Calculated properties

Calculations on mobile holes (h⁺) in zirconium palladium bismuth antimonide (Zr3Pd4Bi2Sb2) in I-42m with HSE06 + spin-orbit coupling yield a highest power factor normalised by the relaxation time at 300 K of 14 ×10¹⁰ W/(m K² s), a highest power factor normalised by the relaxation time at 600 K of 36 ×10¹⁰ W/(m K² s) and a highest power factor normalised by the relaxation time at 900 K of 51 ×10¹⁰ W/(m K² s).
With r2SCAN+rVV10 shifted to the HSE06 gap, we obtain for Rb2NpI2Cl4 in C2/m a n∞ of 1.80, a high-frequency dielectric constant of 3.23, an optical constant n at 589 nm of 1.85, a birefringence in the long-wavelength limit of 0.094, a birefringence at 589 nm of 0.122 and a Vd of 20.
Calculations on Hf4Bi3Te in Pmmn with r2SCAN+rVV10 yield a bulk resistivity times mean free path along the axis where the product is largest of 27.6 ×10⁻¹⁶ Ω m².
Calculations on Y3CuGeSe7 in P63 with DD-r2SCANH with spin-orbit coupling yield an Eg^dir − Eg (DD-r2SCANH) of 0.01 eV.
Calculations on scandium indium nitride (Sc2InN3) in Immm (at 10 GPa) with BEEF-vdW yield a lowest ω_opt(Γ) (< 0 if imaginary) of 144.6 cm^-1.
Calculations on In2SiTe in I-42d with r2SCAN and r2SCAN+rVV10 (remark: signs depend on the cell's orientation) yield a r63 of 5.53 pm/V and a r41 of 5.42 pm/V.
Calculations on intermetallic Ag4Au5Ga in P-1 with r2SCAN yield a mean Bader atomic volume of silver of 15.7 Å^3, a mean Bader atomic volume of gold of 19.2 Å^3 and a mean Bader atomic volume of gallium of 13.6 Å^3.
Calculations on the point defect S_P in strontium calcium phosphide (SrCa2P2) in P-3m1 (in the growth that favours it most) with r2SCAN+rVV10 with HSE06 band edges yield a charge-state +1 formation energy (EF at the VB maximum) of -1.24 eV and a charge-state 0 formation energy (EF at the VB maximum) of 1.02 eV.
With r2SCAN + spin-orbit coupling, we obtain for electrons in CaMgGe in Pnma (remark: The undoped crystal's own electrons and holes change the coefficient by 10 μV/K or more up to 10¹⁸ per cm³ at 300 K, up to 10¹⁹ at 600 K and up to 10²⁰ at 900 K, and the second set's often at heavier doping and lower temperature too. Those values hang on the gap, and on giving electrons and holes the same relaxation time. r2SCAN usually makes a gap too narrow. HSE06 gives these bands a gap of 0.27 eV) a Seebeck coefficient (1e+18 cm⁻³ doping, 300 K) of -279 μV/K, a Seebeck coefficient (1e+19 cm⁻³ doping, 300 K) of -326 μV/K, a Seebeck coefficient (1e+20 cm⁻³ doping, 300 K) of -155 μV/K and a Seebeck coefficient (1e+21 cm⁻³ doping, 300 K) of -56 μV/K.
With r2SCAN, we obtain for gold iridium sulfide (AuIrS2) in P63/mmc (at 300 K) an a-axis lattice thermal conductivity of 38 W/(m K), a phonon thermal conductivity along b of 38 W/(m K) and a phonon thermal conductivity parallel to c of 49 W/(m K).
Calculations on rubidium plutonium oxide (RbPu4O12) in C2/m with HSE06 yield a computed bandgap energy of 1.6 eV.
In experiments on PtIn2 (Fm-3m), the volume is 21.48 Å³/atom (diffraction). With LDA, we obtain for fluorite-type PtIn2 (compare: mixture) a V0 (LDA) of 20.96 Å3/atom and a LDA-calculated formation enthalpy ΔHf at 0 K of -0.505 eV per atom.